Calculated properties

r²SCAN with spin–orbit coupling gives electrons in Sr2MoO5 in P1 a (S²σ/τ)_max at room temperature of 9.5 ×10¹⁰ W/(m K² s), a (S²σ/τ)_max at T = 600 K of 18 ×10¹⁰ W/(m K² s) and a (S²σ/τ)_max at T = 900 K of 24 ×10¹⁰ W/(m K² s). r²SCAN gives RuSn2 in I4/mcm a shear modulus of 69 GPa and a Young's modulus of elasticity of 177 GPa. r²SCAN shifted to the HSE06 gap predicts that Na2PdSe2 in Cmc21 has a refractive index along the a axis at 589 nm of 4.06, a real part of the refractive index for E ∥ b at 589 nm of 2.85 and a c-axis refractive index at 589 nm of 3.22. r²SCAN+rVV10 with HSE06 band edges gives Fm-3m Al(110) on F-43m AlAs(110) (remark: this method failed a lab check: a barrier's change between two metals on one substrate) an electron Schottky barrier of 0.924 eV and a hole Schottky barrier of 1.06 eV. When Al on AlAs is measured, the Schottky barrier for electrons is 0.85 eV (film, (100) face, n-type, MBE-grown (3x2) starting surface, I-V) and the Schottky barrier for holes is 1.4 eV. r²SCAN gives GaPt2SbTi2 in I-42d (600 K) a phonon frequency at which cumulative κ_lat reaches 50% of the total of 48 cm-1 and a phonon frequency at which cumulative κ_lat reaches 90% of the total of 104 cm-1. DD-r²SCANH with spin-orbit coupling gives AsAuO4 in C2/c a theoretical energy gap of 4.72 eV. AM05 gives CeCuGe in P63/mmc (-1.6% equibiaxial strain in (0001)) a V/N of 19.5 Å³/atom. In experiments on unstrained CeCuGe (P63/mmc), the volume is 21.15 Å³/atom (diffraction). r²SCAN+rVV10 gives TlCa2PuBr8 in P2/m a density-of-states mass of conduction electrons of 10 m_e, a conduction band effective density of states N_c at room temperature of 8.5e+20 cm^-3, a spacing of the two lowest conduction bands in the spin channel of the CBM of 0.02 eV, a ΔE from CBM to opposite-spin CBM of 1.64 eV, a density of states effective mass of holes of 12 m_e and a VB effective density of states at room temperature of 1.1e+21 cm^-3. r²SCAN+rVV10 with HSE06 band edges gives Ga on Sr's site in Sr2GaAlSe5 in Cmc21 (site 4a at 0 0.12 0.38) (remark: further charges may be stable) a (+/−) thermodynamic transition level above the valence band edge of 1.10 eV and a (+/−) thermodynamic transition level below the conduction band edge of 1.17 eV. r²SCAN+rVV10 predicts that AgTe3TlZr in P21/m has an E_hull of 0.0 meV/atom, an E_coh per atom of 3.84 eV/atom, a mass density of 7.29 g cm⁻³ and an E_form (SOC) of -0.643 eV/atom. r²SCAN predicts that As2CoLaNi in P4/nmm has a V/N of 16.9 Å³/atom. PBEsol gives Fe4RuV5 in P4/mmm a single-crystal elastic constant C13 of 201.3 GPa, a single-crystal elastic constant C33 of 296.5 GPa, a single-crystal elastic constant C44 of 81.63 GPa, a maximum atom-resolved spin moment of 1.125 μB, a Hill-averaged Poisson ratio of 0.367 and a longitudinal wave velocity of the polycrystalline aggregate of 6.386 km s⁻¹. r²SCAN predicts that Fe2Ga6Hf3 in Pmmn has a Hf 5d partial density of states at the Fermi level per eV per Hf atom of 0.57, a Fe 3d partial density of states at the Fermi level per eV per Fe atom of 0.56, a Ga 4s partial density of states at the Fermi level per eV per Ga atom of 0.015 and a Ga 4p partial density of states at the Fermi level per eV per Ga atom of 0.14. r²SCAN with HSE06 band edges gives Sr vacancy in SrZn2As2 in P-3m1 (in the growth that favours it most) a midgap formation energy of 0.06 eV. r²SCAN predicts that Al2S5Zn2 in P21 (600 K) has a phonon thermal conductivity in the a direction inside one 100 nm grain of 2.0 W/(m·K), a phonon thermal conductivity in the b direction inside one 100 nm grain of 2.6 W/(m·K) and a lattice thermal conductivity along the c axis within a single 100 nm grain of 1.9 W/(m·K). r²SCAN+D3(BJ) gives the Cl_{Se} defect (site 4 of 4) in HfSe8TaZr2 in C2/m (site fraction 1/16) a N(E) within ~0.4 eV of E_F of 0.373 states/eV per atom. r²SCAN+rVV10 predicts that In12Si35Te53 glass (remark: a learned potential made the glass; its conductivities tend to be high) has a glass-limit thermal conductivity at room temperature from Cahill's formula of 0.29 W/(m·K), a high-T Cahill-Watson-Pohl minimum thermal conductivity of 0.29 W/(m·K), a P-wave velocity V_P of 2.59 km s⁻¹ and a shear wave speed of 1.43 km s⁻¹. AM05 predicts that NbNi3 in Pm-3m has a V/N of 12.1 Å³/atom. In the lab, NbNi3 (Pmmn) shows a volume of 12.44 Å³/atom (diffraction). PBEsol gives HgN2 in C2/m (remark: doubtful) a unit-cell parameter c of 7.837 angstrom. r²SCAN predicts that Au3NiSn6 in P21/c has a Ni 3d partial density of states at the Fermi level per eV per Ni atom of 0.43, an Au 5d partial density of states at the Fermi level per eV per Au atom of 0.091, a Sn 5s partial density of states at the Fermi level per eV per Sn atom of 0.083 and a Sn 5p partial density of states at the Fermi level per eV per Sn atom of 0.39. rMS-RPBEl gives BCaNPd in P4/nmm (+1% equibiaxial strain in (110)) (remark: doubtful) a strain energy per atom of 2.261 meV/atom. r²SCAN+rVV10 predicts that cubic GaAs (111)B/hexagonal CdS (0001)A, coincidence cell 2 has a work of separation W_sep of 1.58 J/m2, a minimum distance across the interface d_min of 2.37 angstrom and an interface dipole of 0.552 eV. r²SCAN predicts that the monoclinic MoO6Y2 (010) surface (terminated by 2 O over 2 O, 2 O and Y) has a γ_surf of 1.13 J/m2. r²SCAN with HSE06 band edges predicts that the Cr_{Cu} defect in wurtz-stannite Cu2HgSe4Si (in the growth environment that most promotes this defect) has a midgap formation energy of 1.28 eV. r²SCAN+rVV10 gives ordered Rb0.5K0.5Se0.5S0.5 in P3m1 a m_h (∥ ab) of 4.2 m_e and a m_h* (∥ c) of 1.2 m_e. r²SCAN shifted to the HSE06 gap predicts that Cs4GePbZn2 in Amm2 has a refractive index along the a axis at 589 nm of 3.41, a real part of the refractive index for E ∥ b at 589 nm of 2.84 and a c-axis refractive index at 589 nm of 3.55. PBEsol gives Ag7Cu in I4/mmm a lowest q = 0 optical phonon frequency ν_opt (minus sign if imaginary) of 84.41 cm-1. PET-MAD-S 1.6+D3(BJ) (machine-learned potential) gives NaScSeTe in R3m a formation energy of -1.66 eV/atom. HSE06 with spin–orbit coupling predicts that n-type conduction in hexagonal In2S4Zn in P-3m1 has a Seebeck coefficient at 600 K and a carrier concentration of 1e+18 cm⁻³ of -414 uV/K, a Seebeck coefficient at 600 K and a carrier concentration of 1e+19 cm⁻³ of -220 uV/K and a Seebeck coefficient at 600 K and a carrier concentration of 1e+20 cm⁻³ of -56 uV/K. r²SCAN+rVV10 gives GeO2N in P2/m an absolute value of the nuclear quadrupole coupling constant of nitrogen of 5.62 MHz and a highest NQR transition frequency for N of 4.26 MHz. r²SCAN predicts that Na2PaS4Ti in P2/m has a Pa 6d partial density of states at the Fermi level per eV per Pa atom of 0.082, a Pa 5f partial density of states at the Fermi level per eV per Pa atom of 0.052, a Ti 3d partial density of states at the Fermi level per eV per Ti atom of 0.15 and a S 3p partial density of states at the Fermi level per eV per S atom of 0.008. r²SCAN+rVV10 gives rhombohedral B6O (0001)/hexagonal MoS2 (0001) a work of separation W_sep of 0.67 J/m2, a minimum distance across the interface d_min of 2.07 angstrom and an interface dipole of -0.33 eV.